Compound, Space group, System, experiment, Method, Remark, Result
triclinic arsenic triselenide (As2Se3), No. 2, -, "As2Se3 (monoclinic, P21/c): standard entropy 194.6 J/(mol K) (298.15 K)", r2SCAN+rVV10, -, vibrational entropy S_vib at T = 50 K 39.5 J/(mol K); vibrational entropy S_vib at T = 100 K 86.5 J/(mol K); vibrational entropy S_vib at T = 200 K 156.0 J/(mol K); vibrational entropy S_vib at T = 298 K 202.0 J/(mol K); vibrational entropy S_vib at T = 600 K 286.5 J/(mol K); vibrational entropy S_vib at T = 1000 K 350.0 J/(mol K)
monoclinic molybdenum aluminum germanide Mo3Al4Ge2, No. 5, -, -, r²SCAN, -, energy above the convex hull 45 meV per atom; cohesive energy of the solid 4.59 eV/atom; total DOS at the Fermi energy 0.33 per eV per atom; bare electronic specific heat coefficient γ 7.02 mJ/(mol K²); theoretical density 6.65 g/cm3
rhombohedral Hf2CTe, No. 160, -, -, r²SCAN, -, energy above the convex hull 40 meV per atom; cohesive energy of the solid 6.58 eV/atom; total DOS at the Fermi energy 0.17 per eV per atom; bare electronic specific heat coefficient γ 1.56 mJ/(mol K²); theoretical density 11.76 g/cm3; DFT+SOC formation energy -0.920 eV/atom
Mg4Au3Zn, P4/mmm, -, -, r²SCAN, -, energy above the convex hull 29 meV per atom; cohesive energy of the solid 2.80 eV/atom; total DOS at the Fermi energy 0.29 per eV per atom; bare electronic specific heat coefficient γ 5.44 mJ/(mol K²); theoretical density 8.98 g/cm3; DFT+SOC formation energy -0.488 eV/atom
tetragonal lanthanum cobalt nickel arsenide LaCoNiAs2, No. 129, -, -, r²SCAN, -, cohesive energy of the solid 4.64 eV/atom; total DOS at the Fermi energy 0.50 per eV per atom; bare electronic specific heat coefficient γ 5.85 mJ/(mol K²); theoretical density 8.05 g/cm3
orthorhombic calcium rhodium germanide Ca3Rh2Ge7, No. 65, -, -, r²SCAN, -, energy above the convex hull 103 meV per atom; cohesive energy of the solid 4.23 eV/atom; total DOS at the Fermi energy 0.40 per eV per atom; bare electronic specific heat coefficient γ 11.4 mJ/(mol K²); theoretical density 5.80 g/cm3
rhombohedral palladium tungsten selenide Pd3WSe5, No. 146, -, -, PBEsol+DMFT, -, Sommerfeld parameter γ 7.200 mJ/(mol K²)
NaSn4Se5, I4/m, -, -, "r2SCAN+rVV10, quasi-harmonic to first order, at constant pressure, with the electrons' part, if any", -, heat capacity at constant pressure at 300 K (r2SCAN) 263 J/(mol K)
"doubly substituted PtIn2 (Pt → Au at 1 of 7 Pt sites, In → Al at 1 of 14 In sites)", -, -, -, r²SCAN, -, relative formation volume -2.08 %; formation enthalpy -0.581 eV/atom; energy relative to the lowest-energy decomposition products 0.012 eV/atom
SrLaAu10, Pmmm, -, -, r²SCAN, -, energy above the convex hull 34 meV per atom; cohesive energy of the solid 3.82 eV/atom; total DOS at the Fermi energy 0.44 per eV per atom; bare electronic specific heat coefficient γ 12.4 mJ/(mol K²); theoretical density 14.35 g/cm3; DFT+SOC formation energy -0.501 eV/atom
tetragonal Sc-Co-Ga compound Sc4Co3Ga, No. 123, -, -, PBEsol+DMFT, -, Sommerfeld parameter γ 17.728 mJ/(mol K²)
tetragonal strontium copper oxide Sr2CuO4, No. 139, at 8 GPa, -, PBEsol+DMFT, -, Sommerfeld parameter γ 1.995 mJ/(mol K²)
orthorhombic Sr-Pd-Au compound SrPdAu, No. 74, -, -, r²SCAN, -, energy above the convex hull 20 meV per atom; cohesive energy of the solid 3.81 eV/atom; total DOS at the Fermi energy 0.24 per eV per atom; bare electronic specific heat coefficient γ 1.68 mJ/(mol K²); theoretical density 10.13 g/cm3; DFT+SOC formation energy -0.716 eV/atom
orthorhombic Li-La-Ni compound LiLaNi, No. 63, -, -, PBEsol+DMFT at 600 K with a fixed double counting, -, "spectral weight on magnetic ions normalised to the total at the poorer edge of the DMFT energy gap, assigned 0 if there is no gap or a broad band sets it 0.00 %; electronic heat capacity coefficient by DMFT 6.63 mJ/(mol K²)"
orthorhombic lanthanum cadmium oxide La2CdO4, No. 62, -, -, "r2SCAN, harmonic", -, r2SCAN first phonon gap ω_top/ω_bottom (no gap = 1) 1; E_ZPE (r2SCAN) 47.3 meV per atom; r2SCAN vibrational entropy at 298 K 191.1 J/(mol K)
cubic Y-Ru-Cd compound Y4RuCd, No. 216, -, -, r²SCAN, -, "constant-volume heat capacity (Cv, 50 K) 73.8 J/(mol K); constant-volume heat capacity (Cv, 100 K) 121.2 J/(mol K); constant-volume heat capacity (Cv, 200 K) 141.6 J/(mol K); constant-volume heat capacity (Cv, 298 K) 145.8 J/(mol K); constant-volume heat capacity (Cv, 600 K) 148.8 J/(mol K); constant-volume heat capacity (Cv, 1000 K) 149.4 J/(mol K)"
tetragonal Mg-Hf-Rh compound MgHf4Rh5, No. 123, -, -, r²SCAN, -, energy above the convex hull 47 meV per atom; cohesive energy of the solid 6.32 eV/atom; total DOS at the Fermi energy 0.60 per eV per atom; bare electronic specific heat coefficient γ 14.1 mJ/(mol K²); theoretical density 12.35 g/cm3; DFT+SOC formation energy -0.889 eV/atom
Sr2Ni5Si4, C2/m, -, -, r²SCAN, -, energy above the convex hull 13 meV per atom; cohesive energy of the solid 4.71 eV/atom; total DOS at the Fermi energy 0.48 per eV per atom; bare electronic specific heat coefficient γ 12.4 mJ/(mol K²); theoretical density 5.22 g/cm3
orthorhombic cobalt germanide Co5Ge3, No. 65, -, -, PBEsol+DMFT, -, Sommerfeld parameter γ 27.040 mJ/(mol K²)
orthorhombic Pt-Cd compound Pt3Cd, No. 65, -, -, r²SCAN, -, vibrational entropy S_vib at T = 50 K 22.8 J/(mol K); vibrational entropy S_vib at T = 100 K 66.0 J/(mol K); vibrational entropy S_vib at T = 200 K 126.4 J/(mol K); vibrational entropy S_vib at T = 298 K 164.8 J/(mol K); vibrational entropy S_vib at T = 600 K 233.2 J/(mol K); vibrational entropy S_vib at T = 1000 K 284.0 J/(mol K)
CrB-type niobium monoboride (NbB), -, -, Sommerfeld coefficient 1.39 mJ/(mol K²) (roughly), PBEsol+DMFT, -, Sommerfeld parameter γ 1.262 mJ/(mol K²)
Y2NiPtSi4, Amm2, -, -, r²SCAN, -, energy above the convex hull 11 meV per atom; cohesive energy of the solid 5.61 eV/atom; total DOS at the Fermi energy 0.34 per eV per atom; bare electronic specific heat coefficient γ 6.40 mJ/(mol K²); theoretical density 6.61 g/cm3; DFT+SOC formation energy -0.948 eV/atom
Hf2Ni3Al9, C2/c, -, -, r²SCAN, -, energy above the convex hull 68 meV per atom; cohesive energy of the solid 4.72 eV/atom; total DOS at the Fermi energy 0.36 per eV per atom; bare electronic specific heat coefficient γ 11.8 mJ/(mol K²); theoretical density 6.25 g/cm3; DFT+SOC formation energy -0.500 eV/atom
tetragonal titanium iron rhodium boride Ti2FeRh5B2, No. 127, -, -, r²SCAN, -, energy above the convex hull 63 meV per atom; cohesive energy of the solid 6.01 eV/atom; total DOS at the Fermi energy 0.52 per eV per atom; bare electronic specific heat coefficient γ 12.3 mJ/(mol K²); theoretical density 9.11 g/cm3
Zr0.7B0.3 amorphous alloy, -, -, -, r²SCAN, a learned potential made the glass, D(E_F) 0.77 per eV per atom; bare Sommerfeld coefficient 2.2 ×10⁻⁴ k_B/K per atom
tetragonal Ta-Au-Zn compound Ta2AuZn, No. 99, -, -, r²SCAN, -, energy above the convex hull 83 meV per atom; cohesive energy of the solid 5.29 eV/atom; total DOS at the Fermi energy 0.59 per eV per atom; bare electronic specific heat coefficient γ 5.52 mJ/(mol K²); theoretical density 15.5 g/cm3; DFT+SOC formation energy -0.099 eV/atom
La2Co2Zn3, C2/m, -, -, r²SCAN, -, energy above the convex hull 150 meV per atom; cohesive energy of the solid 3.23 eV/atom; total DOS at the Fermi energy 0.57 per eV per atom; bare electronic specific heat coefficient γ 9.38 mJ/(mol K²); theoretical density 7.33 g/cm3
monoclinic CoTeO4, No. 14, -, -, r2SCAN+U, -, "constant-volume heat capacity (Cv, 50 K) 11.4 J/(mol K); constant-volume heat capacity (Cv, 100 K) 40.8 J/(mol K); constant-volume heat capacity (Cv, 200 K) 85.8 J/(mol K); constant-volume heat capacity (Cv, 298 K) 110.4 J/(mol K); constant-volume heat capacity (Cv, 600 K) 137.4 J/(mol K); constant-volume heat capacity (Cv, 1000 K) 145.2 J/(mol K)"
tetragonal W-Mn-Pt compound WMn2Pt, No. 123, +1.6% uniaxial strain along [110], -, PBEsol+DMFT, -, Sommerfeld parameter γ 29.580 mJ/(mol K²)
chalcopyrite CuBSe2, I-42d, -, -, r²SCAN, -, "constant-volume heat capacity (Cv, 50 K) 21.2 J/(mol K); constant-volume heat capacity (Cv, 100 K) 48.4 J/(mol K); constant-volume heat capacity (Cv, 200 K) 74.0 J/(mol K); constant-volume heat capacity (Cv, 298 K) 84.8 J/(mol K); constant-volume heat capacity (Cv, 600 K) 95.2 J/(mol K); constant-volume heat capacity (Cv, 1000 K) 98.0 J/(mol K)"
tetragonal Zr-Ir-In compound Zr2IrIn, No. 123, -, -, r²SCAN, -, energy above the convex hull 85 meV per atom; cohesive energy of the solid 5.87 eV/atom; total DOS at the Fermi energy 0.56 per eV per atom; bare electronic specific heat coefficient γ 5.24 mJ/(mol K²); theoretical density 10.23 g/cm3; DFT+SOC formation energy -0.645 eV/atom
rhombohedral calcium rhodium fluoride CaRhF6, No. 148, -, -, r²SCAN, -, average atomic volume at 300 K 14.89 Å^3/atom; crystal density (300 K) 3.58 g/cm3; static bulk modulus 14 GPa; heat capacity at constant pressure (T = 300 K) 168.8 J/(mol K)